DFT results

r²SCAN predicts that CsPd6S2 in P-3 has an average volume per atom of 22.0 Å^3/atom.

PET-OMat-S (machine-learned potential) predicts that YCoAlGa in Cmc21 has an average volume per atom of 17.6 Å^3/atom.

r²SCAN gives Chevrel-phase Mo6PuSe8 an average volume per atom of 20.8 Å^3/atom.

HSE predicts that B8 BaO has an average volume per atom of 20.4 Å^3/atom.

r²SCAN predicts that SrB4O7 in No. 31 has an average volume per atom of 8.4 Å^3/atom. Experiment gives it a volume of 8.42 Å³/atom (diffraction).

HSE gives In2CuCa in No. 63 (1 GPa) an average volume per atom of 22.2 Å^3/atom. Experiment gives In2CuCa (Cmcm) at ambient pressure a volume of 22.09 Å³/atom (diffraction).

r2SCAN+U gives MnRbHP3O10 in No. 15 an average volume per atom of 13.8 Å^3/atom.

r2SCAN+rVV10 gives RuHg2F6 in No. 12 an average volume per atom of 15.0 Å^3/atom.

r2SCAN+rVV10 gives UCs2As2S6 in No. 12 an average volume per atom of 31.3 Å^3/atom.

r²SCAN predicts that NiVY in No. 115 has an average volume per atom of 17.3 Å^3/atom.

r²SCAN predicts that Na3Rb2Br5 in No. 12 has an average volume per atom of 32.7 Å^3/atom.

GGA-PBEsol gives MgSn3 in Pm-3m an average volume per atom of 25.0 Å^3/atom.

r²SCAN gives In2MgGeN4 in No. 121 an average volume per atom of 13.6 Å^3/atom.

HSE predicts that SnVO2 in No. 166 has an average volume per atom of 13.6 Å^3/atom.

PET-OMAD-S (machine-learned potential) predicts that PtNiNb2 in No. 25 (2 GPa) has an average volume per atom of 14.9 Å^3/atom.

r²SCAN gives NiMoSrP2 in No. 119 an average volume per atom of 18.6 Å^3/atom.

r²SCAN predicts that Tl5Gd3 in No. 63 has an average volume per atom of 27.2 Å^3/atom.

r2SCAN+U predicts that UCrYO6 in No. 163 has an average volume per atom of 13.2 Å^3/atom.

GGA-PBEsol gives Ni2PdRu in No. 123 an average volume per atom of 12.2 Å^3/atom.

r²SCAN gives ReLi4NaO6 in No. 12 an average volume per atom of 9.3 Å^3/atom.

r²SCAN gives CuBaF5 in No. 71 an average volume per atom of 13.7 Å^3/atom.

r2SCAN+rVV10 gives Sn3I4Br2 in No. 164 an average volume per atom of 38.5 Å^3/atom.

r²SCAN predicts that Ta2TeSe2 in No. 11 has an average volume per atom of 22.0 Å^3/atom.

HSE12s gives YLaSeTe in No. 160 an average volume per atom of 28.6 Å^3/atom.

PET-OMAD-S (machine-learned potential) predicts that ZnHfBi in P4/nmm has an average volume per atom of 21.8 Å^3/atom.

HISS predicts that Co2Pt7 in P-31m (remark: doubtful) has an average volume per atom of 14.7 Å^3/atom.

DFT-LDA gives Pd3NiPtZr in No. 160 an average volume per atom of 14.7 Å^3/atom.

GGA-PBEsol gives SnHfZr in No. 129 an average volume per atom of 22.0 Å^3/atom.

r²SCAN gives Sr2Pd3As3 in Immm an average volume per atom of 21.1 Å^3/atom.

r²SCAN predicts that Fe3VTa2 in No. 166 (remark: doubtful) has an average volume per atom of 13.8 Å^3/atom.

SCAN predicts that Al3P2As in I-4m2 (+0.5% biaxial strain in the (001) plane) has an average volume per atom of 21.3 Å^3/atom.

r²SCAN gives Ta3Ru in Immm an average volume per atom of 16.8 Å^3/atom.